DFT results

r²SCAN run on Zr2Ir3Ni3 intermetallic [Pmmm], point defect Fe_Ir (site 3 of 3), dopant: Fe, 8.33% finished: a = 3.876 Å, unit-cell parameter b = 3.880 Å, unit-cell edge length c = 7.602 Å, average bond length at the dopant site (12 nearest neighbors) = 2.728 Å, change in cell volume per atom = -0.010 %
GGA-PBEsol run on Na4NpO5 [I4/m] finished: a = 7.532 Å, unit-cell edge length c = 4.584 Å; vs lab value: a = 7.533, c = 4.615 Å (300 K, powder X-ray diffraction)
HSE06+D3 run on LaHBrI [R3m] finished: a = 4.152 Å, unit-cell edge length c = 22.73 Å, density = 5.088 g/cc, average nearest-neighbor distance = 2.770 Å, minimum distance from La to its nearest neighbors = 2.398 Å, longest La–X distance (X = first-shell neighbor) = 2.398 Å
r²SCAN run on La2YNi2B2N3 [I4/mmm], point defect O_N (next to 1 B), on 1 of 15 sublattice sites finished: a = 3.646 Å, unit-cell edge length c = 20.11 Å, d_avg (doped site to nearest atom) = 1.518 Å, change in cell volume per atom = 0.076 %
HSE run on YSc2AlN4 [R-3m], +1.6% biaxial strain in the (10-10) plane finished: a = 3.169 Å, unit-cell edge length c = 31.49 Å, density = 4.701 g/cc, average nearest-neighbor distance = 2.202 Å, minimum distance from Al to its nearest neighbors = 2.105 Å, longest Al–X distance (X = first-shell neighbor) = 2.200 Å
HSE run on ordered Sc0.625Al0.375N [P-4], point defect P_N (next to 2 Al and 2 Sc), on 1 of 16 sublattice sites finished: a = 4.810 Å, unit-cell edge length c = 9.180 Å, average bond length at the dopant site (4 nearest neighbors) = 2.338 Å, change in cell volume per atom = 3.749 %
r²SCAN run on Pt8Cu3AgGa4 intermetallic [Immm], at p = 2.5 GPa finished: a = 5.675 Å, unit-cell parameter b = 7.019 Å, unit-cell edge length c = 11.36 Å, density = 15.70 g/cc, average nearest-neighbor distance = 2.632 Å, minimum distance from Cu to its nearest neighbors = 2.606 Å
r²SCAN run on Ti2InS [R3m], B substituting for S, 1 in 7 finished: a = 3.327 Å, unit-cell edge length c = 21.81 Å, average bond length at the dopant site (6 nearest neighbors) = 2.201 Å, change in cell volume per atom = -1.499 %
r²SCAN run on Ti2MoC2Si [P3m1] finished: a = 3.059 Å, unit-cell edge length c = 17.68 Å, density = 5.650 g/cc, average nearest-neighbor distance = 2.201 Å
GGA-PBEsol run on Zr2Nb intermetallic [Cmcm] finished: a = 4.780 Å, unit-cell parameter b = 10.46 Å, unit-cell edge length c = 4.903 Å, density = 7.462 g/cc, average nearest-neighbor distance = 2.823 Å
r²SCAN+D3(BJ) run on C10H6S2 [P-1], at p = 2 GPa finished: a = 5.559 Å, unit-cell parameter b = 7.128 Å, unit-cell edge length c = 9.276 Å, density = 1.766 g/cc, average nearest-neighbor distance = 1.219 Å, minimum distance from H to its nearest neighbors = 1.075 Å
r²SCAN run on magnesium tin bromide (MgSnBr6) [R-3], (0001) in-plane biaxial strain of +1.5% finished: a = 6.749 Å, unit-cell edge length c = 17.93 Å, density = 4.383 g/cc, average nearest-neighbor distance = 2.653 Å, minimum distance from Sn to its nearest neighbors = 2.646 Å, longest Sn–X distance (X = first-shell neighbor) = 2.646 Å
r²SCAN+rVV10 run on CeSn3 intermetallic [Pm-3m] finished: a = 4.694 Å; vs lab value: a = 4.71 Å (L1_2)
r²SCAN run on SnSi5N8 [Pm], B substituting for Si (site 5 of 5), 1 in 10 finished: a = 7.652 Å, unit-cell parameter b = 2.956 Å, unit-cell edge length c = 7.729 Å, average bond length at the dopant site (4 nearest neighbors) = 1.681 Å, change in cell volume per atom = -2.470 %
GGA-PBEsol run on Au5In2Sn2 intermetallic [P-3m1], at p = 0.5 GPa finished: a = 4.314 Å, density = 12.66 g/cc, average nearest-neighbor distance = 2.803 Å, minimum distance from Au to its nearest neighbors = 2.747 Å, longest Au–X distance (X = first-shell neighbor) = 2.869 Å, volumetric strain = -0.900 %
r²SCAN run on Ga2Al4P3As3 [Pm], point defect S_As (site 3 of 3), on 1 of 6 sublattice sites finished: a = 6.810 Å, unit-cell parameter b = 3.938 Å, unit-cell edge length c = 9.577 Å, average bond length at the dopant site (4 nearest neighbors) = 2.452 Å, change in cell volume per atom = -0.839 %